Calculated properties

* zinc-blende InP (F-43m), +1.2% uniaxial strain along [111]: Vashishta (force field) atomic volume 25.4 Å3/atom [observed: unstrained InP (F-43m): volume = 25.27 Å³/atom (diffraction)]
* Lu₂W₃O₁₂ (P-4): PBE atomic volume 21.4 Å3/atom
* BaAlH₅ (Pna2₁): r2SCAN atomic volume 11.7 Å3/atom
* hexagonal BaTiS₃ (P6₃/mmc): r²SCAN+rVV10 atomic volume 22.8 Å3/atom [observed: volume = 22.92 Å³/atom (diffraction)]
* Cs₂CaI₂Cl₂ (I4/mmm): r2SCAN atomic volume 41.2 Å3/atom
* SrMnF4 (Cmc21): PBE atomic volume 15.3 Å3/atom
* Mg₂HfNi₂ (I4mm): r2SCAN atomic volume 16.5 Å3/atom
* KCuF₅ (P4/nmm): r2SCAN atomic volume 17.3 Å3/atom
* ordered NiSe₀.₅S₀.₅ (P-6m2): PBE atomic volume 14.5 Å3/atom
* Lu(BF₄)F₂ (Pca2₁): r2SCAN atomic volume 13.0 Å3/atom
* CaPoF6 (P42/m): HSE06 atomic volume 14.3 Å3/atom
* YRhP (P2₁3): r2SCAN atomic volume 19.0 Å3/atom
* Ca₂Fe₂O₅ (Pmmm): r²SCAN+U atomic volume 12.1 Å3/atom [observed: Ca2Fe2O5 (Pnma): volume = 12.40 Å³/atom (diffraction)]
* A15 V3Ge (Pm-3n): PET-OMat-S (machine-learned potential) atomic volume 13.5 Å3/atom [observed: volume = 13.48 Å³/atom (diffraction)]
* InAl₂P₂Sb (I-4m2): PET-OMAD-S (machine-learned potential) atomic volume 24.7 Å3/atom
* 4H-Au (P6₃/mmc): EAM (force field) atomic volume 17.0 Å3/atom [observed: Au (Fm-3m): volume = 16.96 Å³/atom (diffraction)]
* KLaS2 (R-3m): LDA atomic volume 27.1 Å3/atom [observed: volume = 28.79 Å³/atom (300 K, diffraction)]
* HgH₂ (P4₂/mnm): r2SCAN atomic volume 16.3 Å3/atom
* YbPd₂Pb (Fm-3m): LDA atomic volume 18.6 Å3/atom
* ordered Na₀.₅Li₂.₅N (P6/mmm): r2SCAN atomic volume 12.1 Å3/atom [observed: Na0.5Li2.5N (Pm): volume = 13.75 Å³/atom (diffraction)]
* Tl₂HgSnTe₄ (I-42m): r²SCAN+rVV10 atomic volume 32.5 Å3/atom [observed: volume = 31.54 Å³/atom (175 K, diffraction)]
* CdHgZnTe₃ (P3m1): LDA atomic volume 31.2 Å3/atom
* ordered K₁.₅Na₁.₅Cu₃As₂ (Cm), (001) biaxial strain, ε = -2.25%: PET-OMat-S (machine-learned potential) atomic volume 22.5 Å3/atom
* Ba₂CeBiO₆ (C2/m): r²SCAN+U atomic volume 16.9 Å3/atom
* BaPbHf2O6 (Amm2): PBEsol atomic volume 14.1 Å3/atom
* Sc₄CuAu₃ (Im-3m): PET-MAD-S 1.6 (machine-learned potential) atomic volume 19.0 Å3/atom
* ThOsGe₂ (Cmcm): r2SCAN atomic volume 20.3 Å3/atom
* HfCo₃Be₂ (P6/mmm): r2SCAN atomic volume 11.2 Å3/atom
* L12 Pt₃Zn: PET-OMAD-S (machine-learned potential) atomic volume 14.5 Å3/atom [observed: volume = 14.75 Å³/atom (diffraction)]
* BaSrZr2O6 (P4/mmm): PBEsol atomic volume 14.4 Å3/atom
* Rb₂HfGe₃O₉ (P6₃/m): r2SCAN atomic volume 15.9 Å3/atom
* P-Ti₃AlC: r2SCAN atomic volume 14.5 Å3/atom